First-principles data

At the r²SCAN+U level, BiCoRhO6 [P312] shows an absolute value of the nuclear quadrupole coupling constant of oxygen of 5.59 MHz and a highest pure quadrupole resonance frequency of oxygen of 1.57 MHz.
At the BEEF-vdW, under hydrostatic pressure level, hübnerite (MnWO4) shows a bulk modulus B_0 of 112 GPa. Experiment gives it a bulk modulus of 131 GPa (single crystal, high-pressure single-crystal diffraction of Macavei and Schulz).
At the r2SCAN level, Nb2VB6 [P6/mmm] shows a density of states at the Fermi level of 0.29 per eV per atom.
At the r2SCAN level, Cu2GaS3 [#9] shows a stiffness coefficient c46 of -11.3 GPa.
At the r²SCAN+rVV10 level, monolayer HfS2 on Ga(010) shows an unrelaxed separation energy per unit area of 0.540 J/m^2, a vertical distance between the monolayer and the surface of 2.43 Å, a work function Φ of the contact of 4.814 eV and a vacuum level shift on adding the 2D layer of 0.245 eV.
At the r²SCAN+rVV10 level, LiTaSe2 [#160] shows a bulk modulus B_0 of 77 GPa.
At the r²SCAN+rVV10 level, Mg6SnBi2 [#71] (remark: elastically unstable) shows a crystallographic density D_x of 4.55 g/cm³.
At the r²SCAN+rVV10 level, CrSbSe3 [#11] shows a vibrational Helmholtz free energy at 50 K of 27 meV per atom, a vibrational Helmholtz free energy at 100 K of 22 meV per atom, a vibrational Helmholtz free energy at 200 K of 0.0 meV per atom, a vibrational Helmholtz free energy at 298 K of -33 meV per atom, a vibrational Helmholtz free energy at 600 K of -177 meV per atom and a vibrational Helmholtz free energy at 1000 K of -428 meV per atom.
At the PET-OMAD-S (machine-learned potential) level, Ca4Cu8SnGeAs6 [#121] shows a min. optical phonon freq. at Γ (imag. as negative) of 29.32 cm⁻¹.
At the r²SCAN+rVV10 level, C16H16N4O6S2 [#2] shows an E above hull of 206 meV per atom, a cohesive energy E_c of 4.93 eV atom⁻¹ and a crystallographic density D_x of 1.68 g/cm³.
At the r²SCAN+rVV10 shifted to the HSE06 gap level, Sr2GeTe4 [#40] shows a refractive index n along [100] at λ = 589 nm of 3.35, a refractive index for 589 nm light polarised parallel to the b-axis of 3.25 and a n_c(589 nm) of 3.43.
According to r2SCAN, ScCo3GeC [#191] has a bulk modulus B_0 of 211 GPa.
At the r²SCAN+rVV10 level, ZrO2-Y2O3 glass (molar ratio 93.6:6.4) (remark: a learned potential made the glass) shows an isochoric specific heat capacity from harmonic phonons at 500 K of 0.540 J/g·K and an isochoric specific heat capacity from harmonic phonons at 600 K of 0.557 J/g·K.
At the r²SCAN+U level, Sr2VMoO6 [Pmmm] shows a V_zz(Sr) of -2.09 ×10²¹ V/m², a quadrupole asymmetry parameter for strontium of 0.58, an absolute value of the nuclear quadrupole coupling constant of strontium of 15.4 MHz and a highest pure quadrupole resonance frequency of strontium of 2.50 MHz.
According to r2SCAN, Y2HfGe2 [#127] has an average net Bader charge per Y atom of 1.56 e, an average net Bader charge per Hf atom of 0.62 e and an average net Bader charge per Ge atom of -1.87 e.
At the r²SCAN shifted to the HSE06 gap level, CsSb2F7 [#15] shows a n (λ = 589 nm, E at 41° to c) of 1.59, a refractive index for 589 nm light polarised parallel to the b-axis of 1.63 and a refractive index at 589 nm for light polarized at 48° to a of 1.68.
According to r²SCAN+rVV10, molybdenum(110)/KSnAs(10-10) has a minimum interfacial distance of 2.48 Å and a dipole-induced potential shift at the interface of 1.75 eV.
According to r²SCAN with HSE06 band edges, a Cl_O center in Ba4Sn3O10 [#139] (Wyckoff 4e, x = 0, y = 0, z = 0.21) (remark: further charges may be stable) has a (0/+) donor level above the valence band of 3.11 eV and a (0/+) donor level below the conduction band of 0.01 eV.
At the r2SCAN level, ScCuZn11 [#12] shows a plasma frequency ω_p of 5.54 eV, an RMS Fermi velocity of 8.45 ×10⁵ m/s, a product of electrical resistivity ρ and carrier mean free path λ of 14.2 ×10⁻¹⁶ Ω m², a smallest principal plasma frequency of 4.95 eV, a max. plasma freq. of 6.46 eV and an electrical resistivity times electron mean free path (ρ·λ) for transport along the best axis of 11.0 ×10⁻¹⁶ Ω m².
At the r2SCAN level, SrCa2Pd [Cmcm] shows a ρλ figure of merit along the worst transport axis of 42.9 ×10⁻¹⁶ Ω m².
According to r²SCAN with HSE06 band edges, Sn on Bi's site in LaBiCu2O2Se2 [P4mm] has a (−/0) acceptor level above the valence band of 0.01 eV and a (−/0) acceptor level below the conduction band of 1.00 eV.
According to r2SCAN, Na3LiTh2S6 [C2/m] has a conduction-band effective mass of 0.99 m0.
According to HSE06, the (110) half-Heusler ThRhSb surface (film 11.7 angstroms in thickness) has a surface electron affinity χ of 3.2 eV.
At the PBEsol level, HfAgSn2 [#123] shows a ρ(300 K) of 26 micro-ohm cm.
At the r2SCAN level, LaPtGe2 [#63] shows a crystallographic density D_x of 9.39 g/cm³, a formation energy ΔE_cp relative to the most competing phases of -27 meV per atom, a cohesive energy E_c of 5.35 eV atom⁻¹ and a N(E_F) of 0.33 per eV per atom.
According to rVV10, HfTeSe [#12] has a min. optical phonon freq. at Γ (imag. as negative) of 52.32 cm⁻¹.
At the r2SCAN level, TiTaVCr3 [#160] shows a cell volume per atom of 14 Å3/atom.
According to dielectric-dependent PBE0, the interface between amorphous B0.8Hf0.2O1.6 and gallium nitride (remark: a learned potential made the glass) has a calculated insulator bandgap E_g of 9.036 eV.
According to PBEsol, MgIn2GeN4 [#6] has a conduction-band effective mass of 0.08 m0.
At the r²SCAN+rVV10 with HSE06 band edges level, a Sn_Bi center in bismuthinite (Bi2S3) [#62] (multiplicity 4, Wyckoff letter c, fractional position 0.01, 0.25, 0.17) (remark: further charges may be stable) shows a spectral width of the emission at T = 300 K (e⁻ capture, initial q = 0) of 0.33 eV.
At the r²SCAN+rVV10 level, orthorhombic strontium zirconate (001)/tantalum(110) (remark: it rests on a soft mode; an idealized interface; this method failed its lab check) shows a relaxed-ion inverse interface capacitance of -0.5 m²/F and a relaxed-ion interfacial contribution to the equivalent oxide thickness of -0.2 Å.
At the r2SCAN level, La3CoGa3Si2 [#189] shows a stiffness coefficient c11 of 94.4 GPa, a stiffness coefficient c12 of 56.6 GPa, a stiffness coefficient c13 of 54.6 GPa, a stiffness coefficient c33 of 149 GPa and a stiffness coefficient c44 of 69.1 GPa.